Computed values

Within r2SCAN with spin–orbit coupling, conduction-band electrons in ordered Cd0.5Zn0.5Te (R3m) is found to have a thermoelectric power (TEP) at 900 K with doping of 1e+18 per cubic centimetre of -363 μV K⁻¹, a thermoelectric power (TEP) at 900 K with doping of 1e+19 per cubic centimetre of -183 μV K⁻¹ and a thermoelectric power (TEP) at 900 K with doping of 1e+20 per cubic centimetre of -79 μV K⁻¹.
A sheet of HfZrNbS6 (P312) (4 layers) was studied in r2SCAN+D3(BJ), where its vacuum work function equals 5.5 eV.
Gd4O5 (P2) was studied in r²SCAN, where its volumetric mass density equals 7.45 g cm⁻³, its energy relative to competing phases equals 52 meV/atom and its atomisation energy per atom equals 6.76 eV atom⁻¹.
Within r2SCAN+rVV10, YAgMgTe3 (P21/m) is found to have a modulus of elasticity in shear of 20.7 GPa, a Young's modulus E of 54.2 GPa, a Poisson's coefficient ν of 0.31, a volumetric mass density of 6.16 g cm⁻³, a bulk modulus of 46.5 GPa and a universal elastic anisotropy (A_U) of 0.88.
A (10-10) slab of ordered Mg1.5Zn0.5Au (P-3m1) was studied in r²SCAN, where its surface energy per unit area equals 1.0 J m⁻².
Within r²SCAN, MgNi4Sn5 (C2/m) is found to have a real relative permittivity (n² − k²) at 633 nm of -6.3 and an imaginary part of the dielectric constant at a wavelength of 633 nm of 21.
The C_Si-Na_i complex in diamond cubic Si was studied in HSE (remark: the host may rearrange around C_Si–Na_i(-1)), where its binding energy E_b (energy cost of separating the pair) for (C_Si-Na_i)′ formed from C_Si× + Na_i• + 2 e⁻ equals 0.11 eV.
Within r2SCAN+rVV10, AuAs (P4/nmm) (keeping the InAs lattice) is found to have a min. optical phonon freq. at Γ (imag. as negative) of -58.66 1/cm.
KBe2B3O7 (C2/c) was studied in r²SCAN, where its centre of the most intense infrared absorption band equals 1187 1/cm, its maximum IR mode intensity equals 2016 km/mol, its infrared intensity sum equals 10681 km/mol and its maximum polar-mode LO frequency ω_LO equals 1528 1/cm.
A neutral As-on-P antisite in Ca3As2P (P-62m) (36-atom cell) was studied in HSE, where its calculated maximum bandgap in the neighbourhood of the Fermi energy equals 0.475 eV and its calculated energy of the lowest unoccupied state relative to the highest occupied state equals 0.475 eV.
Within r²SCAN, MnRuRhAl (F-43m) is found to have a magnetization M of 0.0 μ_B/atom.
Within Boltzmann equation in r2SCAN, InTaO4 (I41md) (temperature: 300) is found to have a lattice thermal conductivity (κ_xx + κ_yy + κ_zz)/3 at room temperature (r2SCAN, BTE) of 10.05 W/m·K, a smallest principal value of the lattice thermal conductivity tensor at room temperature calculated with the r²SCAN functional of 9.40 W/m·K, a κ_L anisotropy (max/min) at room temperature from the r²SCAN phonon BTE of 1.21, an average frequency-normalised phonon linewidth at room temperature (Boltzmann transport, r2SCAN) of 2.19 % and a ratio of coherence conductivity κ_c to total lattice thermal conductivity κ_L at room temperature (BTE with the r2SCAN functional) of 4.99 %.
Within r²SCAN, Sr3In2Ga3 (Cmcm) is found to have a reflectance (λ = 450 nm) of 59 %, a reflectance (λ = 550 nm) of 58 %, a reflectance (λ = 633 nm) of 56 % and a reflectance (λ = 650 nm) of 55 %.
Fm-3m NdSe(100) on I-42d CdSiAs2(110), fit 2 was studied in r2SCAN+rVV10, where its minimum atom–atom distance between film and substrate equals 2.91 Å and its interface dipole equals -1.74 eV.
OsGa3 (P42/mnm) was studied in HSE, where its calculated minimum vertical gap between the valence and conduction bands equals 1.47 eV.
Electrons in Al2S3 (I41/amd) was studied in HSE06 with spin–orbit coupling, where its thermoelectric power (TEP) at 900 K with doping of 1e+18 per cubic centimetre equals -591 μV K⁻¹, its thermoelectric power (TEP) at 900 K with doping of 1e+19 per cubic centimetre equals -395 μV K⁻¹, its thermoelectric power (TEP) at 900 K with doping of 1e+20 per cubic centimetre equals -212 μV K⁻¹ and its thermoelectric power (TEP) at 900 K with doping of 1e+21 per cubic centimetre equals -72 μV K⁻¹.
A (0001) slab of In2Si9C9O4 (P3m1) was studied in r2SCAN+rVV10, where its surface energy per unit area equals 0.3 J m⁻².
Sc4NiCu2Al (R-3m) was studied in r²SCAN, where its average Sc Bader charge equals 1.45 e, its average Ni Bader charge equals -1.89 e, its average Cu Bader charge equals -1.41 e and its average Al Bader charge equals -1.07 e.
Experiment gives MoTe2 (P63/mmc) a surface electron affinity of 4.14 eV (film, 5.6 nm, UPS valence edge combined with the Tauc gap). Within HSE, the (0001) surface of MoTe2 (P-6m2) (ending in Te over Mo, Te, Te, Mo, Te and Te, from the bulk band edges) is found to have an E_vac − E_CBM of 3.8 eV.
Ca5Mo2N7 (P-1) was studied in r²SCAN, where its incompressibility equals 85 GPa.
TaW2MoB4 (Pmm2) was studied in r²SCAN, where its CIE L* equals 79, its a* (CIELAB colour) equals 0.00, its b* (CIELAB color) equals 4 and its chroma C* equals 4.
Within HSE06 with spin–orbit coupling, electrons in tetragonal K2SnCl6 (P4/mnc) is found to have a largest ratio of power factor to scattering time at room temperature of 3.0 ×10¹⁰ W/(m K² s), a largest ratio of power factor to scattering time at 600 K of 8.1 ×10¹⁰ W/(m K² s) and a largest ratio of power factor to scattering time at 900 K of 14 ×10¹⁰ W/(m K² s).
Within r2SCAN+U, Rb2Co3F8 (C2/m) is found to have a formation energy from the elements of -2.5 eV atom⁻¹.
YFeO3 (R-3c) was studied in r2SCAN+U, where its ab-plane hole mass equals 1.2 m0 and its effective mass of holes in the c direction equals 1.1 m0.